Within r²SCAN+rVV10, GeAsP [C2] is found to have a C_v(50 K) of 17.7 J/(mol K), a C_v(100 K) of 38.4 J/(mol K), a C_v(200 K) of 60.0 J/(mol K), a C_v(298 K) of 67.2 J/(mol K), a C_v(600 K) of 72.9 J/(mol K) and a C_v(1000 K) of 74.1 J/(mol K). monoclinic ordered Zr0.5Ti0.5S3 [Pm] was studied in r²SCAN+rVV10, where its C_v(50 K) equals 16.0 J/(mol K), its C_v(100 K) equals 45.2 J/(mol K), its C_v(200 K) equals 76.0 J/(mol K), its C_v(298 K) equals 87.2 J/(mol K), its C_v(600 K) equals 96.4 J/(mol K) and its C_v(1000 K) equals 98.4 J/(mol K). rhombohedral Ba3InS6Sm [R-3c] was studied in r²SCAN+rVV10, where its C_v(50 K) equals 91 J/(mol K), its C_v(100 K) equals 180 J/(mol K), its C_v(200 K) equals 242 J/(mol K), its C_v(298 K) equals 258 J/(mol K), its C_v(600 K) equals 271 J/(mol K) and its C_v(1000 K) equals 273 J/(mol K). In experiments on As4S4 (C2/c), the heat capacity is 188.1 J/(mol K) (298.15 K, evaluated from low-temperature). Within r²SCAN+rVV10, monoclinic As4S4 [C2/c] is found to have a C_v(50 K) of 57.6 J/(mol K), a C_v(100 K) of 107.2 J/(mol K), a C_v(200 K) of 160.8 J/(mol K), a C_v(298 K) of 180.0 J/(mol K), a C_v(600 K) of 194.4 J/(mol K) and a C_v(1000 K) of 197.6 J/(mol K).